DFT results

- Tl2Hg3S4 in C2/c, No. 15: HSE06 theoretical electronic band gap 2.33 eV; vs measured: optical gap 2.05 eV (at an unstated temperature)
- C9H9Br2CuN2 in C2/m, No. 12: HSE06+SOC (remark: The electrons are so heavy that they may hop rather than move in bands, which the calculation assumes) intrinsic Seebeck coefficient at 600 K -688 μV K⁻¹, intrinsic Seebeck coefficient at 900 K -474 μV K⁻¹
- Ta3VO8 in Cm, No. 8: r²SCAN+U formation energy per atom -2.93 eV per atom
- Pr3Al4Si6 in P-3m1, No. 164: r2SCAN frequency-pressure slope of the highest phonon mode 6.4 cm-1/GPa, γi of the highest-frequency mode 1.35, minimum phonon Gruneisen parameter with a low-frequency cutoff of 50 cm-1 0.53, bulk modulus (K) 81 GPa
- BeCdGe2As4 in I-4, No. 82, conduction-band electrons: r²SCAN+SOC (remark: The undoped crystal's own electrons and holes change the coefficient by 10 μV/K or more up to 10¹⁹ per cm³ at 900 K, and the second set's often at heavier doping and lower temperature too. Those values hang on the gap, and on giving electrons and holes the same relaxation time. r2SCAN usually makes a gap too narrow. HSE06 gives these bands a gap of 0.91 eV) S (600 K, doping 1e+18 cm⁻³) -460 μV K⁻¹, S (600 K, doping 1e+19 cm⁻³) -277 μV K⁻¹, S (600 K, doping 1e+20 cm⁻³) -120 μV K⁻¹, S (600 K, doping 1e+21 cm⁻³) -72 μV K⁻¹
- BaCa3Zn2 in P4mm, No. 99: r2SCAN volume per atom 33.2 Å³ per atom
- CsTlF2 in C2/m, No. 12: HSE06 theoretical electronic band gap 4.73 eV
- MoCdInF6 in P312: r2SCAN volume per atom 18.2 Å³ per atom